CuHg2GaS4 [I-4], interstitial H / HSE06 / transition level above valence band (+1/0) 0.98 eV / transition level below conduction band (+1/0) 0.00 eV
type-II clathrate germanium / r2SCAN / mean linear thermal expansion (1000 K) 7.2 ppm/K / mean linear thermal expansion (1300 K) 7.2 ppm/K
trigonal Li2HfF6 (lithium hexafluorohafnate) [P-31m] / r2SCAN / volume 10.7 Å³/atom; vs experimental value: volume 11.06 Å³/atom (293 K, diffraction)
hexagonal Ag1 Nd1 Pb1 [P63mc], n-type carriers / HSE06 / Seebeck coefficient at 300 K (doping 1e+18 per cm³) -17 μV/K / Seebeck coefficient at 300 K (doping 1e+19 per cm³) -17 μV/K / Seebeck coefficient at 300 K (doping 1e+20 per cm³) -17 μV/K / Seebeck coefficient at 300 K (doping 1e+21 per cm³) -17 μV/K
rhombohedral B2 Ba2 Mg1 O6 [R-3m] / r2SCAN / highest mode slope 5.4 cm-1/GPa / highest mode Gruneisen parameter 0.39 / least Gruneisen parameter of modes from 50 cm-1 -0.1 / bulk modulus 89 GPa
ε-bismuth(III) oxide [Pccn], Cl_O, site 8e at 0.13 0.06 0.83, in the growth that favours it most / r²SCAN with HSE06 band edges / formation energy with Fermi level in mid gap 1.25 eV
Mg2Ir2Ge [C2/c] / r2SCAN / mean Bader charge (Mg) 1.61 e / mean Bader charge (Ir) -1.73 e / mean Bader charge (Ge) 0.24 e
CdAl4P4Te [R3m], -2% uniaxial strain along [11-20] / PBEsol / lowest optical phonon at the zone centre (negative if imaginary) 25.94 cm⁻¹
cubic In1 Mg3 Ni2 [Fd-3m] / r2SCAN / mean Bader basin volume (Mg) 7.9 Å³ / mean Bader basin volume (Ni) 28.4 Å³ / mean Bader basin volume (In) 21.6 Å³
Cd2Br3Cl3 [C2], at 1 GPa / r2SCAN (remark: without LO-TO splitting) / top optical phonon 263 cm-1
monoclinic Ba1 Ga2 Mg3 [C2/m] / r2SCAN / width of hyperbolic range 0.00 eV / mean interband ε2 from 800 to 2500 nm 30
amorphous Co87Zr7B6 / r2SCAN (remark: a learned potential made the glass; some cells are partly ordered) / harmonic heat capacity (100 K) 0.230 J/(g K) / harmonic heat capacity (150 K) 0.309 J/(g K) / harmonic heat capacity (200 K) 0.351 J/(g K) / harmonic heat capacity (250 K) 0.375 J/(g K) / harmonic heat capacity (300 K) 0.389 J/(g K) / harmonic heat capacity (400 K) 0.405 J/(g K)
tetragonal ordered Mg0.25Hg0.5Cd0.25S [I-42m] / r2SCAN / r2SCAN gap without the coupling 1.16 eV
hexagonal ordered Cs2.5K0.5Sb [P-6m2], on the lattice of Cs5KBi2 / HSE06 / calculated band gap 0.47 eV
AlNbO4 [I-4m2], started as I-4m2 / r2SCAN / volume 11.4 Å³/atom
Hf2 Sc1 Zn9, film with its surfaces parallel to the (100) planes, about 8 Å thick (on the ordered crystal's own axes), with Ga for the outermost Zn / r2SCAN / work function 4.17 eV
YbY2Se4 [Pnma] / r²SCAN+rVV10 / states at the Fermi level 0.38 per eV per atom
CsMo(SO4)2 [P-3] / r²SCAN+U / Curie temperature 4.1 K / mean field temperature 8.6 K / Curie Weiss temperature 8.6 K / magnon bandwidth 2.2 meV
Heusler LiAg2Sn / PBEsol / net moment 0.00 μB/atom
orthorhombic La2 O1 Se2 [Pnma], at 300 K / r²SCAN+rVV10 / frequency below which heat is carried in 100 nm grains (50%) 52 cm-1 / frequency below which heat is carried in 100 nm grains (90%) 148 cm-1
trigonal Ge1 I6 Mg2 [P-31m] / r²SCAN+rVV10 / electrons per atom (filled shells, Ge 4s) 2.0 / band centre from the valence band top (filled shells, Ge 4s) -6.41 eV / electrons per atom (filled shells, Ge 4p) 1.9 / electrons per atom (filled shells, I 5p) 5.5 / band centre from the valence band top (filled shells, I 5p) -2.10 eV
cubic Fe1 Sn1 W1 [F-43m] / r²SCAN with spin-orbit coupling / inversion energy by r2SCAN (negative if inverted) 1.08 eV
trigonal C1 Ge10 Sn5 [P3m1] / vdW-DF-C09 / density of states within about 0.4 eV of the Fermi level 0.151 states/eV per atom
FePd2Au [P4/mmm] / r2SCAN / sizes of spin moments (with spin-orbit coupling, Fe) 3.57 μB